## Sb2Te2S in Pnma
r2SCAN+rVV10 results
remark: has imaginary modes
softest phonon mode frequency (negative if unstable): -25 1/cm
phonon cutoff frequency: 331 1/cm
highest long-wavelength LO phonon frequency ωLO: 331 1/cm

## wolframite nickel tungstate
HSE06+D3 results
remark: D3 may have made this false
computed direct gap Eg^dir: 4.16 eV
lab value: NiWO4 (P2/c): smallest direct gap = 3.0 eV (nanostructure, UV-Vis-NIR absorbance)

## GaAl7O12 in R-3, Al_i
HSE results
remark: further charges may be stable
Franck-Condon shift dFC for capture of a hole by a center of charge +2: 2.65 eV
average phonon energy for hole capture in charge state +2: 53 meV
HR factor S, lower limit (h⁺ capture, charge state +2): 50.2
classical barrier for nonradiative hole capture in charge state +2: 1.01 eV
peak photon energy emitted if hole capture by the +2 charge state is radiative: 3.27 eV

## Al2BSb3 in I-4m2
r²SCAN results
density ρ: 4.646 g/cm³
average nearest-neighbor distance: 2.519 Å
unit cell dimension a: 4.128 Å
lattice parameter c: 18.04 Å
average nearest-neighbor distance at the 4-coordinate Sb site: 2.558 Å

## MnV4Se8 in F-43m
r²SCAN results
main component Vzz of the EFG tensor at Mn: 0.00 ×10²¹ V/m²
main component Vzz of the EFG tensor at V: -0.21 ×10²¹ V/m²
ηQ(V): 0.00
V NQCC (absolute value): 0.265 MHz
highest V NQR frequency: 0.057 MHz

## Ag5Ge2O6 in P-31m
r²SCAN results
C11: 263 GPa
C12: 114 GPa
C13: 93.0 GPa
C33: 285 GPa
C44: 23.2 GPa
C15: 6.7 GPa

## Zr2Si (001) (I4/mcm)/MgO (100) (Fm-3m) interface
r2SCAN+rVV10 results
remark: this method failed a lab check: work of separation
work of separation (WoS): 1.50 J/m²

## AgGa5Se8 in P-42m, (001) surface
r2SCAN+rVV10 results
surface electron affinity (semilocal DFT): 4.28 eV
E_vac − E_VBM (semilocal DFT): 5.19 eV

## perovskite calcium ruthenium trioxide, dilute Si impurity
r²SCAN results
remark: it replaces Ru
solution energy at the solubility limit: 1.73 eV
ΔV: -9.1 Å³ per solute atom

## La2Mg3Cu2 in C2/m
r²SCAN results
main component Vzz of the EFG tensor at La: 6.90 ×10²¹ V/m²
ηQ(La): 0.97
La NQCC (absolute value): 34.4 MHz
highest La NQR frequency: 6.62 MHz
main component Vzz of the EFG tensor at Cu: 5.89 ×10²¹ V/m²
ηQ(Cu): 0.41

## InAlTe3 in Cc
r2SCAN+rVV10 and r2SCAN results
remark: signs depend on the cell's orientation
piezoelectric strain coefficient d11: 3.8 pC/N
piezoelectric strain coefficient d12: -4.1 pC/N
piezoelectric strain coefficient d13: 1.0 pC/N
piezoelectric strain coefficient d15: 4.3 pC/N
piezoelectric strain coefficient d24: -2.5 pC/N
piezoelectric strain coefficient d26: -5.0 pC/N

## InAl2P2Sb in Imm2
r²SCAN results
frequency of the lowest Γ-point optical mode (negative values denote imaginary frequencies): 69.08 1/cm
directionally averaged lattice thermal conductivity κL at room temperature: 24.36 W/mK
isotropic average of the lattice thermal conductivity tensor at room temperature in the absence of isotopic disorder: 24.52 W/mK

## Ba3SnO (110) (Pm-3m)/Nb3B4 (001) (Immm) interface
r2SCAN+rVV10 results
work of separation (WoS): 1.36 J/m²
shortest interatomic distance across the interface: 2.71 Å
contact potential: -2.30 eV

## Sc2C (01-11) (P-3m1)/CdTe (100) (F-43m) interface
r2SCAN+rVV10 results
shortest interatomic distance across the interface: 2.82 Å
interface dipole potential step ΔV: -1.32 eV

## SnSeTe in I212121
B1WC results
computed minimum direct energy gap: 2.060 eV
50th-percentile optical transition energy: 4.998 eV

## KLi2(OH)3 in P21/m
r2SCAN+rVV10 results
number of electrons in occupied 3p states per K atom: 6.0
centroid of the occupied K 3p PDOS (E_VBM = 0): -11.58 eV
number of electrons in occupied 2p states per O atom: 5.3
centroid of the occupied O 2p PDOS (E_VBM = 0): -1.62 eV
number of electrons in occupied 1s states per H atom: 0.3
centroid of the occupied H 1s PDOS (E_VBM = 0): -4.54 eV

## Sc2SbBi in P63/mmc, P = 1.5 GPa
SevenNet-0 (machine-learned potential) results
frequency of the lowest Γ-point optical mode (negative values denote imaginary frequencies): 49.52 1/cm

## BaYAgSe2S in Cmcm
r2SCAN+rVV10 results
shear elastic modulus: 31.8 GPa
Young modulus: 79.8 GPa
Poisson's ratio σ: 0.26
density ρ: 5.67 g/cm³
bulk modulus of elasticity: 54.3 GPa
elastic anisotropy (universal index): 0.17

## Be4TeSe3 in R3m, H_i
r2SCAN+rVV10, against HSE06's band edges results
donor ionization energy ΔED from the conduction band edge: 1.79 eV
acceptor ionization energy ΔEA from the valence band edge: 0.51 eV
deepest defect level measured from the nearest band edge: 0.51 eV
E_f(H_i⁺, EF = E_VBM): 1.84 eV

## CePdGa6 in P4/mmm
r²SCAN results
nearest-neighbour spacing d(Ga–Ga): 2.39 Å
minimum palladium–gallium bond distance d_min: 2.57 Å
minimum cerium–gallium bond distance d_min: 3.31 Å

## TiNiRhSn in F-43m
r²SCAN results
C11: 179 GPa
C12: 178 GPa
C44: 56.3 GPa

## Cs2UO2Br4 (cesium uranyl bromide) in P21/c, absolute temperature 300 K
r2SCAN+rVV10 results
phonon thermal conductivity in the b direction inside one 100 nm grain: 0.26 W/mK
lattice thermal conductivity along the c axis within a single 100 nm grain: 0.29 W/mK

## ScAlCl6 in R3, freestanding sheet, 1-layer
rev-vdW-DF2 results
cleaving energy: 0.19 J/m²

## Zn3Co3(AsO4)4 in P21/c
r2SCAN+U results
electron band mass: 0.40 mₑ

## La3Pt3Ga8 in C2/m
r²SCAN results
C_abs/V of a small sphere in water (400–700 nm): 14 μm²/μm³
C_abs/V of a small sphere in water (700–1350 nm): 4.1 μm²/μm³

## I4/mmm K2MgH4(001) on Pnma CaSnO3(010)
r2SCAN+rVV10 results
work of separation (WoS): 1.73 J/m²
shortest interatomic distance across the interface: 2.00 Å
interface dipole potential step ΔV: -3.24 eV

## Li2USe3 in C2/m
GGA-PBEsol results
magnetization M: 0.33 μ_B/atom

## PdCu on AlGaAs2(001)
r²SCAN results
specific interfacial energy: 0.11 J/m²

## Ti4GaCN2 in P63/mmc
r²SCAN results
bulk modulus K: 208 GPa

## MnF2 (manganese(II) fluoride) in P4/nbm
PBEsol+DMFT results
max. long-lived d moment (PM state): 4.931 μ_B
max. instantaneous d moment: 4.937 μ_B

## BaBeO2 in Cmce
r²SCAN results
shear elastic modulus: 38 GPa
Young modulus: 101 GPa

## Na2NiH5 in P4/mmm
r²SCAN results
product of resistivity and electron mean free path along the least favourable axis: 72.0 ×10⁻¹⁶ Ω m²